DFT results

With r²SCAN, we obtain for rock-salt neodymium nitride a K0 of 147 GPa. As measured, it has a bulk modulus of 146 GPa (high-pressure powder X-ray diffraction).

Calculations on CdGeBi2 in I-42d (type: NaFeO2) with the RPA on a second structure type (on r2SCAN's orbitals) yield a RPA relative energy of the α-NaFeO₂-type phase of 3 meV/atom and an absolute RPA energy difference from the α-NaFeO₂-type structure of 3 meV/atom.

With HSE06, we obtain for Hf on Si's site next to Si on N's site in beta-Si3N4 in P63/m (remark: Hf_Si–Si_N(+4) may not be converged) a net spin magnetic moment ms at defect charge +4 of 1 μB.

With r²SCAN, we obtain for Pt₆TaMg in P4/mmm an absorption cross section per unit volume of a small sphere in water from 400 to 700 nm of 7.7 μm²/μm³ and an absorption cross section per unit volume of a small sphere in water from 700 to 1350 nm of 2.8 μm²/μm³.

With HSE06 + SOC, we obtain for conduction electrons in sodium trithiocarbonate in C2/c a S (900 K, doping 1e+18 cm⁻³) of -685 μV K⁻¹, a S (900 K, doping 1e+19 cm⁻³) of -487 μV K⁻¹, a S (900 K, doping 1e+20 cm⁻³) of -291 μV K⁻¹ and a S (900 K, doping 1e+21 cm⁻³) of -112 μV K⁻¹.

Calculations on MnBa₂O₃F in P4/nmm with r2SCAN+U yield a magnetization of 0.42 T and a degree of spin polarisation at the Fermi energy of 100 %.

With PET-OMAD-S+D3(BJ) (machine-learned potential), we obtain for WTiCdO₆ in P312 a frequency of the lowest Γ-point optical mode (negative values denote imaginary frequencies) of -68.33 1/cm.

Calculations on NbDySrBaO₆ in P1̄ with r²SCAN yield an electron band mass of 0.93 m0.